Calculated properties

monoclinic Nb₂CoSi₂ [C2/m, #12]
functional: DFT-PBEsol
compression modulus: 219 GPa

fergusonite-type EuNbO₄
functional: DFT-HSE06
theoretical minimum direct band gap: 3.32 eV
observed: band gap = 4.73 eV (monoclinic fergusonite, powder, UV-vis diffuse reflectance)

BaGe7P12 [R-3]
functional: r2SCAN+SOC
valence-band spin-splitting energy: 0.00 meV
valence-band spin-splitting constant: 0.00 eV Å
spin splitting ΔCB: 0.00 meV
conduction-band spin-splitting constant α: 0.00 eV Å

hexagonal TiCr₂AlC₂ [P6₃/mmc, #194]
functional: PBEsol+DMFT
long-time d-shell moment in the paramagnet (maximum over sites): 0.565 Bohr magnetons
max. instantaneous d moment: 1.984 Bohr magnetons
mass enhancement m*/m: 1.542

trigonal YOF, missing O atom (VO)
functional: r2SCAN with HSE06 band edges
remark: further charges may be stable
no. of unpaired electrons for defect charge +2: 0.00
no. of unpaired electrons for defect charge +1: 1
no. of unpaired electrons for defect charge 0: 0.00
no. of unpaired electrons for defect charge -1: 1
no. of unpaired electrons for defect charge -2: 0.00

orthorhombic TaCo [Pnma, #62]
functional: PBEsol+DMFT
long-time d-shell moment in the paramagnet (maximum over sites): 0.101 Bohr magnetons
max. instantaneous d moment: 1.439 Bohr magnetons
mass enhancement m*/m: 1.151

tetragonal CrMnPd₆ [P4/mmm, #123]
functional: DFT-r2SCAN
chromium 3d occupation number per atom: 4.8
DOS-weighted average of E − EF over occupied Cr 3d states: -1.81 eV
manganese 3d occupation number per atom: 5.4
DOS-weighted average of E − EF over occupied Mn 3d states: -3.00 eV
palladium 4d occupation number per atom: 9.4
DOS-weighted average of E − EF over occupied Pd 4d states: -2.75 eV

Pd7InP2 [I4/mmm]
functional: DFT-r2SCAN
mean net atomic charge of Pd from Bader analysis: -0.12 e
mean net atomic charge of In from Bader analysis: 0.82 e
mean net atomic charge of P from Bader analysis: 0.02 e

Ac2MnCrO6 [Cmmm]
functional: DFT-HSE06
maximum absolute site-projected moment within Mn spheres: 3.26 Bohr magnetons
maximum absolute site-projected moment within Cr spheres: 2.42 Bohr magnetons

monoclinic SnSiSe₃ [P2₁/c, #14], antisite Si on the Se sublattice (SiSe), 4e site, x = 0.51, y = 0.72, z = 0.81, in the growth limit that most favours the defect
functional: r2SCAN+rVV10 with HSE06 band edges
remark: further charges may be stable
ΔEf(q = +1) with the Fermi energy at the VBM: 1.77 eV
ΔEf(q = 0) with the Fermi energy at the VBM: 2.04 eV
ΔEf(q = -1) with the Fermi energy at the VBM: 2.92 eV
ΔEf(q = -2) with the Fermi energy at the VBM: 3.93 eV

cubic Sc₁₂Ni₆Zn [Im-3, #204]
functional: DFT-r2SCAN
saturation magnetic polarisation Js: 0.083 T
spin polarization of the density of states at the Fermi level: -27 %

trigonal SnSiO₄ [P312, #149], -1.5% biaxial strain parallel to (0001)
functional: SCAN+rVV10
remark: doubtful: the cell's symmetry or starting geometry may have kept it from a lower structure
directional harmonic mean hole mass ⟨1/mh*⟩⁻¹: 1.491 m_e

non-crystalline Sn₀.₅₈Ga₀.₃₃Ge₀.₀₉O₁.₈₃₅
functional: r2SCAN with HSE06's shift
remark: a learned potential made the glass
real part of the refractive index at 633 nm: 2.006

orthorhombic Rb₂LiTlTe₂ [Ibam, #72]
functional: r2SCAN+rVV10
electron DOS mass mde: 2.0 m_e
conduction band effective density of states Nc at 300 K: 7.2e+19 cm^-3
energy distance from the lowest conduction band to the next: 0.18 eV
effective mass of holes: 1.3 m_e
density of states effective mass of holes: 3.8 m_e
effective DOS Nv (T = 300 K): 1.8e+20 cm^-3

monoclinic SrW₂O₆ [C2/m, #12]
functional: DFT-r2SCAN
formation energy: -2.57 eV atom⁻¹

rhombohedral Ti₅Si(10-10) [R32, #155], 8.6 Å thick film
functional: DFT-HSE06
D(E) averaged from about 0.2 eV below to about 0.2 eV above EF: 0.556 states/eV per atom